Measured properties

formula	volume of the conventional unit cell (measured) [Å³]
LuVO4 (zircon-type, I41/amd, Z = 4, single crystal, 296 K, single-crystal X-ray diffraction)	307
KC6O9N8H3 (P-1, 54 atoms per cell, 293 K, diffraction)	639
Ga4Hg11As4Br16 (C2/m, 70 atoms per cell, diffraction)	2230
NaNbO3 (R3c, hexagonal axes, 30 atoms per cell, 84 K, diffraction)	358
CrSn2 (Fddd, Z = 16, diffraction)	941
AgC5O3N3H5Cl (P21212, Z = 4, 298 K, diffraction)	864
Na3K(AlSiO4)4 (nepheline, P63, 56 atoms per cell)	730
Na2Y2B2O7 (P21/c, Z = 4, diffraction)	598
Co2Ge (NiAs type, P63/mmc, Z = 2)	67
NiAl (Pm-3m, Z = 1, 298 K)	24
KAlSiO4 (kalsilite, hexagonal, P63, Z = 2)	201